{"compound": "Ni3Pt", "space_group": "P63/mmc, #194", "method": "r2SCAN+SOC", "spin magnetisation [T]": 0.70, "measured": "Ni0.75Pt0.25 (alloy): saturation moment per atom = 0.44 μB"}
{"compound": "Ni5Ge", "space_group": "Cmmm, #65", "method": "r2SCAN+SOC", "spin magnetisation [T]": 0.38}
{"compound": "Fe6Ni5Pt", "space_group": "Cmmm, #65", "method": "r2SCAN+SOC", "spin magnetisation [T]": 1.75}
{"compound": "LiMg14MnO16", "space_group": "Pmmm, #47", "method": "r2SCAN+SOC", "spin magnetisation [T]": 0.16}
{"compound": "Fe4Zn5", "space_group": "I4/mmm, #139", "method": "r2SCAN+SOC", "spin magnetisation [T]": 1.07}
{"compound": "MgMnBr6", "space_group": "P-31m", "method": "r2SCAN+SOC", "spin magnetisation [T]": 0.15}
{"compound": "MnFeNiSn", "space_group": "F-43m, #216", "method": "r2SCAN+SOC", "spin magnetisation [T]": 0.99, "measured": "MnFeNiSn (alloy, disordered quaternary Heusler, F-43m): saturation moment per atom = 1.045 μB (magnetisation)"}
{"compound": "ScNi7", "space_group": "Fm-3m", "method": "r2SCAN+SOC", "spin magnetisation [T]": 0.45}
{"compound": "Ni12IrPt3", "space_group": "P4/mmm, #123", "method": "r2SCAN+SOC", "spin magnetisation [T]": 0.75}
{"compound": "Ir2FeAl", "space_group": "Fm-3m", "method": "r2SCAN+SOC", "spin magnetisation [T]": 0.98}
{"compound": "CsRb2CrF6", "space_group": "P-1, #2", "method": "r2SCAN+SOC", "spin magnetisation [T]": 0.18}
{"compound": "SrCr2PaO8", "space_group": "I-4m2, #119", "method": "r2SCAN+SOC", "spin magnetisation [T]": 0.07}
{"compound": "Ti2Te3", "space_group": "R-3, #148", "method": "r2SCAN+SOC", "spin magnetisation [T]": 0.08}
{"compound": "V4Cr5Al", "space_group": "P4/mmm, #123", "method": "r2SCAN+SOC", "spin magnetisation [T]": 0.52}
{"compound": "RbMgVCl6", "space_group": "C2, #5", "method": "r2SCAN+SOC", "spin magnetisation [T]": 0.09}
{"compound": "NiRh4ZnIn2", "space_group": "P4/mmm, #123", "method": "r2SCAN+SOC", "spin magnetisation [T]": 0.23}
{"compound": "MnNiGe", "space_group": "P-62m", "method": "r2SCAN+SOC", "spin magnetisation [T]": 1.04}
{"compound": "Fe2Co2NiIrAl2", "space_group": "P-4m2, #115", "method": "r2SCAN+SOC", "spin magnetisation [T]": 1.25}
{"compound": "TiFe3", "space_group": "Cmcm, #63", "method": "r2SCAN+SOC", "spin magnetisation [T]": 1.28}
{"compound": "Cu2AlF6", "space_group": "Pnnm, #58", "method": "r2SCAN+SOC", "spin magnetisation [T]": 0.11}
{"compound": "RbBe2VF8", "space_group": "R-3", "method": "r2SCAN+SOC", "spin magnetisation [T]": 0.14}
{"compound": "Fe5Co2", "space_group": "R-3m", "method": "r2SCAN+SOC", "spin magnetisation [T]": 2.50}
{"compound": "Ni12PtGe3", "space_group": "P4/mmm, #123", "method": "r2SCAN+SOC", "spin magnetisation [T]": 0.26}
{"compound": "YMnCrO6", "space_group": "P-31c, #163", "method": "r2SCAN+SOC", "spin magnetisation [T]": 0.46}